Calculated properties

GdCoGa₅ (P4/mmm, no. 123) was studied in DFT (r2SCAN), where its enthalpy of formation equals -0.44 eV/atom. Within hybrid DFT (HSE06), tungsten oxytetrachloride (I4, no. 79) is found to have a calculated minimum direct energy gap of 3.06 eV. Within DFT (r2SCAN), Li₃MnH₆ (R3, no. 146) is found to have a cell volume per atom of 7.9 Å^3/atom. Within DFT (PBEsol), rhodium monotelluride (Pm3̄m, no. 221) is found to have a cell volume per atom of 18.1 Å^3/atom. In experiments on RhTe (P63/mmc), the volume is 19.51 Å³/atom (diffraction). Within G0W0 with spin-orbit coupling, Ra₂ScAsO₆ (Fm3̄m, no. 225) is found to have a calculated band-gap energy of 4.80 eV. Within DFT (r2SCAN), Sc₅Ru₃ (P6₃/mcm, no. 193) is found to have a density of 5.82 g cm⁻³, a crystal binding energy relative to isolated atoms of 5.33 eV/atom and a DOS at the Fermi level of 0.67 per eV per atom. Within DFT (r2SCAN), K₅BiO₅ (Cm, no. 8) is found to have a calculated band-gap energy of 1.49 eV. Within PET-MAD-S 1.6 (machine-learned potential), NaSrSb (P6̄2m, no. 189) (remark: doubtful) is found to have a κl,avg (300 K) of 2.111 W m⁻¹ K⁻¹, a lattice thermal conductivity perpendicular to the c axis at 300 K of 1.847 W m⁻¹ K⁻¹, a lattice contribution to the c-axis thermal conductivity at 300 K of 2.640 W m⁻¹ K⁻¹ and a directionally averaged lattice thermal conductivity at 300 K without isotope scattering of 2.118 W m⁻¹ K⁻¹. The (10-10) surface of α-quartz SiO2 (P3121) (10.0 Å film) was studied in DFT (PBE), where its VBM depth below vacuum equals 7.81 eV. In experiments on SiO2 (amorphous), the surface ionisation energy is 9.4 eV. Within hybrid DFT (HSE06), Rb2Be4SiAs2 (P2/m) is found to have a calculated band-gap energy of 1.54 eV. beta-lithium nitride (+1.5% [11̄00] uniaxial strain) was studied in WC, where its calculated band-gap energy equals 1.26 eV. Measurements on unstrained Li3N (P6/mmm) find a band gap of 2.2 eV (300 K). La4Y2O9 (C2/m) (-0.75% biaxial strain in the (001) plane) was studied in DFT (PBE), where its directionally averaged hole effective mass (harmonic mean) equals 1.838 m₀. Ca2Fe2O7 (Fd-3m) was studied in r²SCAN+U, where its enthalpy of formation equals -1.88 eV/atom. Within DFT (r2SCAN), HgIr₂O₆ (C2/m, no. 12) is found to have a net magnetic moment μ of 0.00 μB per atom. Sc₂Rh₅GaB₂ (P4/mbm, no. 127) was studied in DFT (PBE), where its density equals 8.65 g cm⁻³, its energy relative to competing phases equals -95 meV atom⁻¹, its crystal binding energy relative to isolated atoms equals 6.09 eV/atom and its DOS at the Fermi level equals 0.27 per eV per atom. LaLuAl2O6 (P21/m) was studied in DFT (r2SCAN), where its net magnetic moment μ equals 0.00 μB per atom. LuIn₄P₅S₂₀ (C2, no. 5) was studied in r²SCAN+rVV10, where its cell volume per atom equals 24.1 Å^3/atom. Li₃RhAl₂ (P3̄m1, no. 164) was studied in DFT (r2SCAN), where its density equals 3.40 g cm⁻³, its energy relative to competing phases equals 38 meV atom⁻¹, its crystal binding energy relative to isolated atoms equals 3.35 eV/atom and its DOS at the Fermi level equals 0.41 per eV per atom. Within DFT (r2SCAN), Li₆B₃Sb (C2/m, no. 12) is found to have a density of 2.33 g cm⁻³, an energy relative to competing phases of 56 meV atom⁻¹, a crystal binding energy relative to isolated atoms of 3.44 eV/atom and a DOS at the Fermi level of 0.10 per eV per atom. CrVMoO₆ (Pmn2₁, no. 31) was studied in r²SCAN+U, where its density equals 5.26 g cm⁻³ and its energy relative to competing phases equals 3 meV atom⁻¹. RuFeAl₂ (P4/mmm, no. 123) (under 2 GPa pressure) was studied in DFT (PBE), where its average DOS within approximately ±0.2 eV of the Fermi level equals 0.918 states/eV per atom, its average band velocity magnitude at EF equals 3.517 10⁵ m/s and its spin polarization ratio near the Fermi energy equals -48.41 %. Within DFT (PBEsol), BeTe (F-43m) is found to have a κl,avg (300 K) of 85.99 W m⁻¹ K⁻¹ and a directionally averaged lattice thermal conductivity at 300 K without isotope scattering of 177.1 W m⁻¹ K⁻¹. silicon carbide (P6₃/mmc, no. 194) was studied in DFT (PBEsol), where its density equals 3.993 g cm⁻³, its mean distance to the closest neighbouring atom equals 2.028 Å, its a-axis lattice constant equals 2.852 Å, its cell length c equals 4.735 Å and its shortest Si nearest-neighbor distance equals 2.028 Å. Experiment gives SiC (phase not stated) a density of 3.21 g/cm³ (platelets). Within DFT (r2SCAN), lutetium pyrogermanate (C2/m, no. 12) is found to have a density of 6.76 g cm⁻³ and a crystal binding energy relative to isolated atoms of 6.11 eV/atom.